First-principles data

According to DFT-r2SCAN, Mg2RhAg2 (Cmmm) has a small-sphere absorption in water over the 400–700 nm range of 24 μm²/μm³ and a small-sphere absorption in water over the 700–1350 nm range of 4.0 μm²/μm³. According to DFT-r2SCAN, tetragonal URh2Ge2 (I4/mmm, no. 139) has a cell volume per atom of 17.7 Å^3/atom. According to DFT-r2SCAN, monoclinic BeB2S4 (Pc, no. 7) has a density ρ of 2.65 g/cc, an energy above the convex hull of competing phases of 37 meV/atom and an atomisation energy per atom of 4.65 eV atom⁻¹. At the r2SCAN + spin-orbit coupling level, NiPtCu (Imm2) shows a magnetic hardness parameter κ of 3.60, a theoretical (BH)_max of 25 kJ/m³ and a spin magnetisation of 0.36 T. According to DFT-r2SCAN, gamma′-Co4N (+2% uniaxial strain along [111]) has a density of states N(E) averaged over approximately EF ± 0.2 eV of 0.851 states/eV per atom, a near-EF spin polarization of -76.53 %, a maximum local spin moment of 2.105 Bohr magnetons, an E_strain of 0.645 meV/atom and a uniaxial stress (tension positive) of 2.789 GPa. When Co4N (Pm-3m) is measured, the ordered moment is 1.75 μB (film, for Co, 17 K, polarised neutron reflectivity at 0.5 T). At the r2SCAN + spin-orbit coupling level, p-type carriers in matlockite-type BiOI shows a maximum power factor per unit relaxation time (PF/τ) at 300 K of 35 ×10¹⁰ W/(m K² s), a maximum power factor per unit relaxation time (PF/τ) at 600 K of 67 ×10¹⁰ W/(m K² s) and a maximum power factor per unit relaxation time (PF/τ) at 900 K of 82 ×10¹⁰ W/(m K² s). At the DFT-r2SCAN level, orthorhombic ordered CrAs0.75P0.25 (Pmm2, no. 25) shows a K0 of 106 GPa. According to full matrix elements in PBEsol, on HSE06's bands, zincblende CdSe (carriers: holes) has a hole mobility calculated with full matrix elements of 52 cm2/V·s.